1. trigonal PbAs2O6 (space group P-31m, #162): HSE06 volume 12.7 Å³/atom
2. triclinic La2AgAuO4 (lanthanum silver gold oxide) (space group P-1, #2), (1,1) superlattice: r²SCAN volume 18.3 Å³/atom
3. monoclinic intermetallic Ca2PtGa2 (space group C2/m, #12): r²SCAN volume 22.6 Å³/atom
4. tetragonal O (space group P42/mnm, #136): rev-vdW-DF2 volume 17.7 Å³/atom
5. tetragonal LaAlGe (lanthanum aluminum germanide) (space group I41md, #109): LDA volume 22.4 Å³/atom; vs experiment: volume 23.23 Å³/atom (diffraction)
6. monoclinic SrAl2O4: r2SCANh volume 13.6 Å³/atom; vs experiment: volume 13.71 Å³/atom (diffraction)
7. monoclinic MgSnO3 (magnesium tin oxide) (space group C2/m, #12): PET-MAD-S 1.6 (machine-learned potential) volume 11.8 Å³/atom
8. tetragonal Li2BaHfO4 (lithium barium hafnium oxide) (space group I-42m, #121): PBEsol volume 13.8 Å³/atom
9. rhombohedral intermetallic TlSnBi (space group R3m, #160): PBEsol volume 33.3 Å³/atom
10. hexagonal intermetallic Ca2RuGa3 (space group P63/mmc, #194): r²SCAN volume 19.2 Å³/atom
11. cubic intermetallic HfPd4Au (space group F-43m, #216): MACE-MPA-0 (machine-learned potential) volume 16.9 Å³/atom
12. orthorhombic intermetallic Zr2TaRu3 (space group Cmmm, #65): r²SCAN volume 16.7 Å³/atom
13. Hf2NbAl (space group Cmcm), -1% uniaxial strain along [001]: HSE06 volume 19.3 Å³/atom
14. orthorhombic intermetallic LaYInSn (space group Amm2, #38): r²SCAN volume 30.4 Å³/atom
15. cubic Gd3GaO (gadolinium gallium oxide) (space group Pm-3m, #221), [001] axis strained uniaxially by -1.2%: HSE12s (remark: not the ground state) volume 21.8 Å³/atom
16. hexagonal TaB4 (tantalum boride) (space group P63/mmc, #194): PBEsol volume 8.6 Å³/atom
17. Ir2MoO7 (space group P21): r2SCAN+rVV10 volume 11.0 Å³/atom
18. rhombohedral Mg3CdTeS3 (space group R3m, #160), [11-20] axis strained uniaxially by +0.5%: SCAN+rVV10 volume 25.3 Å³/atom
19. orthorhombic La3InSe6 (lanthanum indium selenide) (space group Cmc21, #36): r2SCAN+rVV10 volume 30.1 Å³/atom
20. beta-Mn2V2O7: HSE06 volume 12.9 Å³/atom; vs experiment: volume 12.85 Å³/atom (diffraction)
21. orthorhombic MgZnO2 (magnesium zinc oxide) (space group Pmmn, #59): PBEsol volume 9.5 Å³/atom
22. tetragonal intermetallic Pt2Al (space group I4/mmm, #139): r2SCAN+SOC volume 14.5 Å³/atom
23. orthorhombic intermetallic Ti2Cr (space group Cmcm, #63), [010] axis strained uniaxially by -1.2%: r²SCAN volume 15.0 Å³/atom
24. trigonal Sn2GeI6 (space group P-31m, #162): r2SCAN+rVV10 volume 39.1 Å³/atom